BaMnO24Sr7Ti7 (space group R3m) | r2SCAN+U | mean Bader charge (Ba): 1.56 e | mean Bader charge (Sr): 1.63 e | mean Bader charge (Mn): 2.02 e | mean Bader charge (Ti): 2.38 e | mean Bader charge (O): -1.32 e
B4Fe3GdO12 (space group P3121) | r2SCAN+U | hole mass (in the ab plane): 3.6 m_e | hole mass (along c): 5.5 m_e
NiAs-type BaO, Ba-site Ni | r2SCAN with HSE06 band edges | unpaired electrons (charge +2): 2 | unpaired electrons (charge +1): 1 | unpaired electrons (charge 0): 2 | unpaired electrons (charge -1): 1 | unpaired electrons (charge -2): 0.00
CuSe2Y (space group P2/m), vacant Se site, Wyck. 2n, x/a = 0.26, y/b = 0.5, z/c = 0.17 | HSE (remark: further charges may be stable) | transition level above valence band (+2/0): 0.81 eV | transition level below conduction band (+2/0): 0.80 eV
hexagonal GaN(11-20) with a trigonal BaMg2As2(0001) overlayer | r2SCAN+rVV10 | work of separation: 1.57 J/m² | shortest distance across: 2.00 Å | interface dipole: -1.60 eV
tetragonal Bi2O2Se(101) with a trigonal Ag2F(01-11) overlayer | r2SCAN+rVV10 (remark: this method failed a lab check: work of separation) | work of separation: 0.768 J/m²
NbO6TiY (space group P-31c) | r2SCAN shifted to the HSE06 gap | onset of direct absorption at 1 per μm: 5.02 eV | theoretical onset above band gap: 0.10 eV | onset of direct absorption at 10 per μm: 5.21 eV | direct absorption at 589 nm: 0.00 per μm | efficiency of an ideal solar cell 0.5 μm thick by direct absorption: 0.0 %
Br2F4TcTl2 (space group C2/m) | r2SCAN+rVV10 | nearest neighbours (Tc–F): 1.94 Å | nearest neighbours (Tc–Br): 2.53 Å | nearest neighbours (Tl–F): 2.81 Å
Ge4MnTi7 (space group C2/m), -0.8% (001) biaxial strain | PET-OMAD-S (machine-learned potential) (remark: without LO-TO splitting) | top optical phonon: 372 cm-1
Ca4O20Si4Ti3Zr (space group P-1) | r²SCAN | hole Frohlich coupling: 6.49 | mean longitudinal polar phonon: 78 meV
Se5SnZn4 (space group Imm2) | GGA-PBEsol (remark: without LO-TO splitting) | top optical phonon: 225 cm-1
MoSi2-type Zr2Pd (space group I4/mmm) | r²SCAN | permittivity at 633 nm (ε1): -7.0 | permittivity at 633 nm (ε2): 28
CuIO2Sr2 (space group R-3m), -2.4% (0001) biaxial strain | evGW0@r2SCAN | theoretical band gap: 4.19 eV
C4MoRuTi2 (space group P2/m) | r2SCAN-L | density of states within about 0.2 eV of the Fermi level: 0.338 states/eV per atom
(001)-oriented B2Ti3 surface (space group P4/mbm), outermost layer TiB2, subsurface 2 Ti | r²SCAN | work function: 3.29 eV
Cr3Ni12Zn (space group P4/mmm) | r2SCAN + spin-orbit coupling | spin magnetisation: 0.33 T
B2LiO6P (space group C2/c) | r²SCAN | hole mass (at 8° from the normal to the ab plane): 1.3 m_e | hole mass (at 8° from a): 2.4 m_e | hole mass (along b): 2.9 m_e
C22H15NOS (space group P-1) | r2SCAN+rVV10 | energy above hull: 206 meV/atom | cohesive energy: 5.38 eV/atom | density: 1.46 g/cm³
BaCrO6W (space group C2) | HSE | theoretical band gap: 2.71 eV
MgMnRu2 (space group R-3m) | MS-B86bl | density of states within about 0.4 eV of the Fermi level: 0.933 states/eV per atom | largest spin moment on one atom: 2.605 μB
Sr2AlV11O22 (space group Amm2) | HSE | theoretical least direct gap: 1.34 eV
C16H16S8 (space group P21/c) | r2SCAN+rVV10 | electrons per atom (filled shells, C 2p): 3.2 | electrons per atom (filled shells, H 1s): 0.7 | band centre from the valence band top (filled shells, H 1s): -5.92 eV | electrons per atom (filled shells, S 3p): 4.0 | band centre from the valence band top (filled shells, S 3p): -3.71 eV
LaPd2In (space group R-3m) | PET-OMAD-S (machine-learned potential) | volume: 21.8 Å³/atom; vs experimental value: LaPd2In (P63/mmc): volume 21.84 Å³/atom (293 K, diffraction)
CuLa4O11Ti2 (space group P4/mmm) | HSE | energy of formation: -3.07 eV/atom
Heusler PbPd2Y (space group Fm-3m) | r²SCAN | mean Bader charge (Y): 1.73 e | mean Bader charge (Pd): -0.82 e | mean Bader charge (Pb): -0.09 e
Cl6CrNaPb (space group P-31c) | HSE | sizes of the largest moments within atomic spheres (Cr): 2.76 μB
full-Heusler Ga2IrLi | r²SCAN | states at the Fermi level: 0.36 per eV per atom
anti-ReO3 Cu3N, Cu self-interstitial, in equilibrium with the host's decomposition products | r2SCAN with HSE06 band edges | formation energy with Fermi level at valence band top (charge +1): -0.62 eV | formation energy with Fermi level at valence band top (charge 0): 0.23 eV
M'-LuO4Ta, Lu-site Sr, on 1 of 4 sublattice sites | r²SCAN | lattice constant a: 5.095 Å | lattice constant b: 5.521 Å | lattice constant c: 5.317 Å | mean distance from the doped site to its 8 nearest neighbours: 2.511 Å | change in volume per atom: 4.271 %
CoNiSi2 (space group P21), +2.4% (010) biaxial strain | GGA-PBEsol | volume: 11.1 Å³/atom
CrF5Rb2 (space group P4/mmm), under biaxial strain of +4.5% in the (001) plane, other dimensions fixed | HSE03 | highest zone-centre vibration of the computed cell: 596.8 cm⁻¹ | largest spin moment on one atom: 2.570 μB | energy relative to the unstrained cell: 10.31 meV/atom | mean in-plane stress, positive in tension: 1.727 GPa
LaNO2Ti (space group P1) | r²SCAN | mean electron mass: 1.00 m_e